With r2SCAN, we obtain for Sr4Ga3Sn in Pmm2 an atomic volume of 32 Å³ per atom.

Calculations on ordered Ta$_{0.5}$Nb$_{0.5}$Ni in Imma with MACE-MPA-0 (machine-learned potential) yield an atomic volume of 15 Å³ per atom.

Calculations on Ti$_{3}$Nb$_{3}$Sn$_{2}$ in Pmm2 with r2SCAN yield an atomic volume of 18 Å³ per atom.

Calculations on CsMnTiBr$_{6}$ in C2 with r2SCAN+U+rVV10 yield an atomic volume of 36 Å³ per atom.

Calculations on Ti3NbO8 in P2/m with r2SCAN yield an atomic volume of 11 Å³ per atom.

Calculations on Cs3RbIr2Cl2Br10 in Pmm2 (at 8 GPa) with PBEsol (remark: doubtful) yield an atomic volume of 24 Å³ per atom.

Calculations on RbAu$_{2}$PSe$_{4}$ in I222 with r2SCAN-L yield an atomic volume of 30 Å³ per atom.

With r2SCAN, we obtain for Th2MnFeCo2Si4 in P-4m2 an atomic volume of 16 Å³ per atom.

In the lab, unstrained C (R-3m) shows a volume of 8.74 Å³/atom (diffraction). With LDA, we obtain for rhombohedral graphite (C) ([1$\bar{1}$00] axis strained uniaxially by +1.2%) an atomic volume of 9 Å³ per atom.

Calculations on Ti$_{3}$Pt$_{4}$Si$_{4}$ in Immm with r2SCAN yield an atomic volume of 15 Å³ per atom.

With MS1, we obtain for MoCr$_{4}$Al in F$\bar{4}$3m an atomic volume of 13 Å³ per atom.

With HSE06, we obtain for ordered PbSn$_{0.5}$Ge$_{0.5}$Te$_{2}$ in P1 an atomic volume of 32 Å³ per atom.